Simulation summary

Crystal; Space group; Case; Theory; Remark; Result; experimental value
Ca4Al6O13; I-43m; at 300 K; r²SCAN; -; v_median of heat-carrying phonons 3.3 km/s; -
AuRbPSeS2; C2/m; -; r2SCAN+rVV10; -; "occupation n_4p per Rb atom 6.0; centre of gravity of the occupied Rb 4p states with respect to the top of the valence band -10.16 eV; occupation n_5d per Au atom 9.6; centre of gravity of the occupied Au 5d states with respect to the top of the valence band -3.11 eV; occupation n_3p per P atom 3.0; occupation n_4p per Se atom 4.6"; -
BiCuSrAs; P4/nmm; -; r2SCAN+rVV10; -; "size of the Cu NMR quadrupolar coupling CQ 1.05 MHz; Cu NQR frequency ν_NQR (highest line) 0.524 MHz; electric field gradient Vzz at Bi -78.0 ×10²¹ V/m²; EFG asymmetry parameter η at the Bi site 0.00; size of the Bi NMR quadrupolar coupling CQ 796 MHz; Bi NQR frequency ν_NQR (highest line) 133 MHz"; -
La6SnP2Te3; C2/m; -; r2SCAN+rVV10; -; "unscreened plasma energy of the conduction electrons 2.99 eV; smallest principal value of unscreened ħω_p 2.50 eV; lowest plasmon excitation energy 14.06 eV; solar absorptivity of the opaque material 67 %; visible transmittance T_vis at a film thickness of 10 nm 54 %; width of the hyperbolic region 0.00 eV"; -
Ga3SrGe; I4mm; start: PBEsol; G0W0 from PBEsol; -; "electron lifetime at 2 eV (G0W0 on PBEsol) 10.6 fs; PBEsol+G₀W₀ inelastic mean free path (IMFP) of 2 eV electrons 7.8 nm; hole lifetime at 2 eV (G0W0 on PBEsol) 10.3 fs; hole IMFP at 2 eV from PBEsol-based G0W0 6.3 nm; PBEsol+G₀W₀ inelastic mean free path (IMFP) of 5 eV electrons 1.5 nm"; -
palmierite-type Nb2Ba3O8; -; Ba 3d5/2 core-level photoemission; HSE06; -; core-level-to-VBM binding energy difference 772.93 eV; -
Sc2TiCo3; Cmmm; -; r²SCAN; -; mean imaginary dielectric constant ε₂ due to interband transitions at wavelengths of 800 to 2500 nm 11; -
MnCeBa3S6; R-3c; -; r2SCAN+rVV10; -; "occupation n_5p per Ba atom 6.0; centre of gravity of the occupied Ba 5p states with respect to the top of the valence band -12.87 eV; occupation n_5d per Ce atom 2.2; occupation n_4f per Ce atom 1.0; centre of gravity of the occupied Ce 4f states with respect to the top of the valence band -1.55 eV; occupation n_3d per Mn atom 5.3"; -
InNdOSe2; P4/nmm; -; PBEsol; -; "lattice parameter a 3.987 Å; c 13.28 Å; mass density 6.812 g/cm3; average nearest-neighbor distance 2.493 Å; shortest O–X distance (X in the first shell) 2.309 Å; longest O–X distance (X = first-shell neighbor) 2.309 Å"; -
CuGeBiTe; R3m; -; LDA; -; lowest ω_opt(Γ) (< 0 if imaginary) 35.73 cm-1; -
ZnAgLaAs2 (10-12) surface; P3m1; As-terminated, with Zn beneath, from the bulk band edges; HSE06; -; VBM depth below vacuum 4.33 eV; -
PdCsTe; C2/m; -; r2SCAN+rVV10; -; "average QTAIM charge of Cs 0.75 e; average QTAIM charge of Pd -0.27 e; average QTAIM charge of Te -0.48 e"; -
AlCuNb; I4mm; -; r²SCAN; -; "size of the Cu NMR quadrupolar coupling CQ 7.16 MHz; Cu NQR frequency ν_NQR (highest line) 3.58 MHz; electric field gradient Vzz at Al -1.22 ×10²¹ V/m²; EFG asymmetry parameter η at the Al site 0.00; size of the Al NMR quadrupolar coupling CQ 4.31 MHz; Al NQR frequency ν_NQR (highest line) 1.29 MHz"; -
MgCoIn2; Cmcm; -; r2SCAN + SOC; -; orbital moment per Co atom (M ∥ a) 0.084 μB; -
dihafnium silicide; I4/mcm; -; r²SCAN; -; energy of the highest-frequency phonon mode 44 meV; -
Co2InBr8; C2/m; -; r2SCAN+U+rVV10; -; "size of the In NMR quadrupolar coupling CQ 145 MHz; In NQR frequency ν_NQR (highest line) 24.1 MHz"; -
Ta2ZrC2; Immm; -; r²SCAN; -; bulk modulus B0 218 GPa; -
rock-salt ZrN; Fm-3m; -; r²SCAN; -; "plasma energy 8.93 eV; vF,rms 10.6 ×10⁵ m/s; product of resistivity and mean free path 6.67 ×10⁻¹⁶ Ω m²"; ZrN (Fm-3m): plasma energy 8.07 eV (at room temperature, by spectroscopic ellipsometry, on an epitaxial film)
C17H14ClNO; P21; -; r2SCAN+rVV10; -; average electron effective mass 7.10 m_e; -
film of cubic NiAl (110) on tetragonal BiOF (001); -; -; r2SCAN+rVV10; -; "shortest interfacial contact distance 1.90 Å; dipole potential step across the interface 1.32 eV"; -
ZnSrSi; P63/mmc; n-type carriers; r2SCAN + SOC; The undoped crystal's own electrons and holes change the coefficient by 10 μV/K or more up to 10²¹ per cm³ at 300 K, up to 10²¹ at 600 K and up to 10²¹ at 900 K, and the second set's often at heavier doping and lower temperature too. Those values hang on the overlap, and on giving electrons and holes the same relaxation time. r2SCAN can close a real gap. HSE06 gives these bands no gap; Seebeck coefficient at 300 K and a carrier concentration of 1e+21 cm⁻³ -13 μV/K; -
Ti2RbBr9; P2/c; -; r2SCAN+rVV10 with HSE06 band edges; -; EC − EF at the n-type dopability limit 0.32 eV; -
Tutton salt K2Co(SeO4)2·6H2O; -; -; r2SCAN+U; -; elastic stiffness constant C46 -0.2 GPa; -
baylissite (K2Mg(CO3)2·4H2O); -; n-type carriers; HSE06 + SOC; -; "Seebeck coefficient at 300 K and a carrier concentration of 1e+18 cm⁻³ -426 μV/K; Seebeck coefficient at 300 K and a carrier concentration of 1e+19 cm⁻³ -234 μV/K; Seebeck coefficient at 300 K and a carrier concentration of 1e+20 cm⁻³ -80 μV/K"; -